compound & space group & system & method & remark & result & lab value \\
\hline
post-perovskite IrNaO$_3$ & - & - & DFT-PBEsol & - & density 7.80 g/cm³; states at Fermi level 0.50 per eV per atom & - \\
diplatinum silicide (Pt$_2$Si) & I4/mmm & -1.5% biaxial strain in the (001) plane & PET-MAD-S 1.6 (machine-learned potential) & - & lowest optical phonon at the zone centre (negative if imaginary) 130.3 cm⁻¹ & - \\
NO$_3$W & I4mm & - & r2SCAN+D4 & - & density 4.10 g/cm³ & - \\
B$_3$Ir$_2$Th & P6/mmm & - & DFT-r2SCAN & - & volume 13.3 Å³/atom & - \\
lead selenide (PbSe) & Cmcm & - & r2SCAN+rVV10 & - & density 8.36 g/cm³; energy above competing phases 35 meV/atom; cohesive energy 3.54 eV/atom & PbSe (Fm-3m): cohesive energy = 523 kJ/mol, or 2.71 eV per atom (heats of formation); PbSe (clausthalite, Fm-3m): density = 8.1 g/cm³ (288 K) \\
cubic potassium antimonide & Fm$\bar{3}$m & - & DFT-PBEsol & - & lattice constant a 8.398 Å; density 2.681 g/cm³; mean distance to the nearest neighbour 3.636 Å & a = 8.5 Å (cubic DO3), density = 2.59 g/cm³ (cubic, X-ray density) \\
AlB2-type yttrium diboride(11$\bar{2}$0) slab & - & 6.5 Å film & DFT-PBEsol & - & work function 3.11 eV & - \\
cubic perovskite EuNbO$_3$ & - & - & DFT-r2SCAN & - & density 7.42 g/cm³; energy above competing phases 35 meV/atom; cohesive energy 6.47 eV/atom; states at Fermi level 0.28 per eV per atom & - \\
D022 Ga$_3$Ta & - & on the lattice of TaAl3 & DFT-PBE & - & density of states within about 0.2 eV of the Fermi level 0.220 states/eV per atom & - \\
EuGe$_4$Ru$_4$Sr & P4/mmm & - & DFT-r2SCAN & - & volume 18.9 Å³/atom & - \\
CNNaO & R3m & +1.5% biaxial strain in the (0001) plane & mBJ & - & hole mass (harmonic mean over directions) 3.402 m_e & - \\
YCrO4 & I41/amd & - & DFT-PBEsol & - & formation energy -2.68 eV/atom & - \\
cobalt pyroborate (Co$_2$B$_2$O$_5$) & C2 & double counting: following, kelvin: 600 & PBEsol+DMFT at 600 K & - & magnetic ions' share of the states at the poorer edge of the gap by DMFT, taken as 0 if there is no gap or a wide band sets it 70 %; mean lasting moment of the Co atoms by DMFT 2.9 μB & - \\
Ba2ReO3N & Immm & - & DFT-r2SCAN & - & formation energy -2.09 eV/atom & - \\
B$_4$Sc$_3$Sn & R$\bar{3}$m & no spin & DFT-PBE & - & density 4.67 g/cm³; cohesive energy 5.82 eV/atom; states at Fermi level 0.49 per eV per atom & - \\
H$_2$NaO$_4$V & Fdd2 & - & G0W0@r2SCAN & - & theoretical least direct gap by G0W0 with spin-orbit coupling 6.66 eV; theoretical excess of the least direct gap over the band gap by G0W0 with spin-orbit coupling 0.00 eV & - \\
calcium nitride fluoride (Ca$_2$NF) & I4$_1$/amd & - & DFT-r2SCAN & - & density 3.07 g/cm³; energy above competing phases -71 meV/atom; cohesive energy 4.72 eV/atom & - \\
AgC & P-6m2 & - & a fit to the RPA's screening (on r2SCAN's bands) & - & inverse range of the screening 1.28 Å⁻¹ & - \\
O$_4$SbSc & I4$_1$/amd & - & WC & doubtful: it includes the strain energy of another functional's geometry & formation energy -2.14 eV/atom & - \\
spinel CuInS$_4$Sn & Imma & - & DFT-HSE06 & - & theoretical least direct gap 1.50 eV & CuInS4Sn (I-4): band gap = 1.4 eV (nanostructure, UV-vis absorption) \\
rhenium (Re) & Im$\bar{3}$m & - & PET-MAD-S 1.6 (machine-learned potential) & - & volume 14.8 Å³/atom & Re (P63/mmc): volume = 14.71 Å³/atom (diffraction) \\
BaCuGe & P$\bar{6}$m2 & - & PBEsol with the coupling to phonons & - & Sommerfeld coefficient γ 9.20 mJ/(mol K²) & - \\
cobalt metavanadate (CoV$_2$O$_6$) & P4$_2$/mnm & - & DFT-r2SCAN & - & density 5.11 g/cm³; energy above competing phases 62 meV/atom; cohesive energy 5.64 eV/atom; states at Fermi level 0.25 per eV per atom & - \\
Co2F6·3H2O & Cm & - & r2SCAN+rVV10 & - & largest atomic moment 3.03 μB; magnetisation 0.00 T; lead of parallel spins over the best other order -261 meV per magnetic atom & - \\
Pd$_3$Rb$_2$Sb(10$\bar{1}$1) slab & R$\bar{3}$m & - & DFT-r2SCAN & - & work function 1.60 eV & - \\
Pb$_4$Se$_3$Te & Pm$\bar{3}$m & - & DFT (LDA) & - & bulk modulus 55 GPa & - \\
La$_2$O$_2$RbSb & P$\bar{3}$m1 & - & DFT-HSE06 & - & volume 24.4 Å³/atom & - \\
AgCl$_6$Li$_2$Lu & C2 & - & DFT-HSE06 & - & theoretical band gap 5.28 eV & - \\
Na2CoH5 & Fmm2 & - & DFT-r2SCAN & - & density 2.04 g/cm³; cohesive energy 2.38 eV/atom & - \\
rock-salt ScN & Fm-3m & at 6 GPa & DFT-r2SCAN & - & theoretical smallest direct gap 1.240 eV & ScN (rock-salt, Fm-3m) at ambient pressure: smallest direct gap = 2.1 eV \\
Cu$_2$ISr$_2$ & R$\bar{3}$m & - & DFT-r2SCAN & - & net magnetic moment 0.00 μB/atom & - \\
HgS$_4$Y$_2$ & Fd$\bar{3}$m & temperature: 300 & PET-OMAD, anharmonic (SCPH), on a structure that the potential relaxed and DFT didn't & - & lowest static frequency in the superlattice at 300 K by SCPH in a learned potential 33 cm⁻¹; static frequency of the softest mode that doubles the cell at 300 K by SCPH in a learned potential 33 cm⁻¹; static frequency of the lowest optical mode at Γ, if it's polar, at 300 K by SCPH in a learned potential 53 cm⁻¹; vibrational free energy at 300 K by SCPH in a learned potential -23.0 meV per atom; temperature from which it is stable by SCPH in a learned potential 0.0 K & - \\